Simulation summary

According to r²SCAN+rVV10, K₂Na₂ZnAs₂ in R3̄m has an energy above hull of 42 meV/atom, a cohesive energy of 2.23 eV/atom and a density of 2.57 g/cm³. At the r²SCAN+rVV10 level, CuAl₃PN₅ in P4̄2₁m shows a bulk modulus of 220 GPa. According to r²SCAN with HSE06 band edges, Mg on Sc's site in Sc2WO6 in P42/mnm (remark: further charges may be stable) has a unpaired electrons (charge 0) of 1 and a unpaired electrons (charge -1) of 0.00. At the r²SCAN level, a Lu₃Si₅/InAlP₂(001) Schottky contact shows an interface energy of 0.36 J/m². According to r²SCAN-L, SrCo₂Ga₂ in I4/mmm has a density of states within about 0.2 eV of the Fermi level of 0.378 states/eV per atom. At the r²SCAN+rVV10 level, CuPd(110) on CuAlO2(01−12) (delafossite structure) (remark: this method failed a lab check: a work of adhesion's change between two substrates) shows a work of separation of 1.36 J/m², a work of adhesion (at most twice the metal's surface energy) of 1.36 J/m² and a contact angle of 108 degrees. At the N12 level, Sr₂CoAl in R3m shows a density of states within about 0.2 eV of the Fermi level of 0.846 states/eV per atom and a mean Fermi velocity of 3.146 10⁵ m/s. At the r²SCAN level, Sc₄AuAg₂Al in R3̄m (on the lattice of Sc4AuAg2In) shows a bulk modulus of 81 GPa. According to r²SCAN+rVV10 with HSE06 band edges, a Bi self-interstitial (Biᵢ) in emplectite (BiCuS₂) (remark: further charges may be stable) has a transition level above valence band (+3/+1) of 0.69 eV and a transition level below conduction band (+3/+1) of 0.60 eV. According to GGA-PBEsol, NaH2N in Cm has a volume of 9.6 Å³ per atom. Measurements on NaH2N (Fddd) find a volume of 11.79 Å³/atom (diffraction). At the r²SCAN level, CsK2Sc(PO4)2 in P-3m1 (at 300 K) shows an isochoric heat capacity of 2.03 MJ/(m³ K). According to r²SCAN, CePdZn in P-62m has an electrons per atom (filled shells, Zn 3d) of 10 and a band centre from the Fermi level (filled shells, Zn 3d) of -7.21 eV.